Ir4Pt5 in I4/mmm, (110) surface, 11.7 Å film / r2SCAN / DOS within ~0.2 eV of E_F: 1.542 states/eV per atom
Cs2Ce2PaSe6 in C2/m / r²SCAN+rVV10 / cesium 5p occupation number per atom: 6.0 / normalized first moment of the occupied Cs 5p projected density of states about the VBM: -9.51 eV / cerium 5d occupation number per atom: 1.7 / cerium 4f occupation number per atom: 1.2 / normalized first moment of the occupied Ce 4f projected density of states about the VBM: -0.46 eV / protactinium 6d occupation number per atom: 2.4
TaMnCuO6 in No. 102 / r²SCAN+U / shortest Mn–O bond length: 1.88 Å / shortest Ta–O bond length: 1.95 Å / shortest Cu–O bond length: 1.96 Å
wurtzite zinc telluride / AM05 / average volume per atom: 29.3 Å³/atom [measured: volume 27.59 Å³/atom (diffraction)]